DFT results

r2SCAN+rVV10 run on Sr3SnSe2S2 (P4mm, #99) finished: V/N = 28.4 Å³ per atom
r2SCAN+D3(BJ) run on As4Se3 (R-3m, #166) finished: V/N = 22.8 Å³ per atom
DFT-PBEsol run on VFe4AlSi2 (R-3m), -2.25% biaxial strain in the (10-10) plane finished: V/N = 10.3 Å³ per atom
hybrid DFT (HSE06) run on CaAu2Se2 (P-3m1) finished: V/N = 24.5 Å³ per atom
DFT (r2SCAN) run on SrAg3 (Pnma, #62) finished: V/N = 23.5 Å³ per atom
DFT (r2SCAN) run on Mg2Pt5P2 (P4/mmm) finished: V/N = 15.4 Å³ per atom
DFT (r2SCAN) run on ordered Hf2In0.5Ga0.5C (R-3m, #166) finished: V/N = 16.8 Å³ per atom
DFT (r2SCAN) run on Na2Sc2TeS6 (C2/m, #12) finished: V/N = 22.6 Å³ per atom
r2SCAN+rVV10 run on Ac2ONI (I-4m2) finished: V/N = 26.4 Å³ per atom
vdW-DF3-opt1 run on Ti2VAu (P4_2/mmc, #131) finished: V/N = 15.3 Å³ per atom
DFT (r2SCAN) run on Ga2AlPAs2 (I-4m2, #119), P = 1 GPa finished: V/N = 21.7 Å³ per atom
HSE06+D3 run on zinc-blende CdTe (F-43m) finished: V/N = 33.5 Å³ per atom; vs measured: volume = 34.01 Å³/atom (diffraction)
PET-OMat-S (machine-learned potential) run on GaAl2N3 (I-4m2) finished: V/N = 11.0 Å³ per atom
EAM (force field) run on Ag5Cu (P4/mmm, #123) finished: V/N = 16.4 Å³ per atom
HISS run on Mn3PdC (Pm-3m, #221) (remark: not the ground state) finished: V/N = 14.2 Å³ per atom
r2SCAN+rVV10 run on CsCdSbS3 (P21/m) finished: V/N = 31.2 Å³ per atom
PET-OMat-S (machine-learned potential) run on TiVCr2N4 (Pmm2, #25), P = 1.5 GPa finished: V/N = 8.8 Å³ per atom
DFT (r2SCAN) run on CdBe3Te4 (P-43m) finished: V/N = 25.6 Å³ per atom
r2SCAN+U run on grattarolaite (Fe3O3(PO4)) finished: V/N = 11.6 Å³ per atom; vs measured: volume = 11.54 Å³/atom (diffraction)
revTPSS run on InAlPAs (P3m1) finished: V/N = 24.3 Å³ per atom
DFT-PBEsol run on MnAu6Ag2 (C2/m, #12), -1.2% (100) biaxial strain finished: V/N = 16.5 Å³ per atom
r2SCAN+rVV10 run on K6AgBr5 (C2/m, #12) finished: V/N = 35.8 Å³ per atom
DFT (r2SCAN) run on Ag2InGaTe4 (I-4) finished: V/N = 32.4 Å³ per atom
PET-MAD-S 1.6 (machine-learned potential) run on ordered Sn0.125Si0.875 (Amm2, #38), +0.75% [001] uniaxial strain finished: V/N = 21.9 Å³ per atom
rVV10 run on ScSb3Se4Te2 (Pm) finished: V/N = 29.4 Å³ per atom
DFT (r2SCAN) run on Cu2SiO5 (P2_1, #4) finished: V/N = 11.6 Å³ per atom
hybrid DFT (HSE06) run on chalcopyrite CuBSe2 finished: V/N = 17.0 Å³ per atom
EAM (force field) run on Fe8Ag (I4/mmm, #139), -2.4% (001) biaxial strain finished: V/N = 12.1 Å³ per atom
DFT (r2SCAN) run on RuRhPt6 (C2/m, #12) finished: V/N = 14.9 Å³ per atom
DFT (r2SCAN) run on Sc3Zn (Immm, #71) finished: V/N = 21.5 Å³ per atom
r2SCAN+rVV10 run on tellurantimony (Sb2Te3), -1.6% [1-100] uniaxial strain finished: V/N = 32.8 Å³ per atom; vs measured: unstrained Sb2Te3 (R-3m): volume = 31.24 Å³/atom (diffraction)
DFT (r2SCAN) run on Ca2MgAl2Si3O12 (P1, #1) finished: V/N = 10.7 Å³ per atom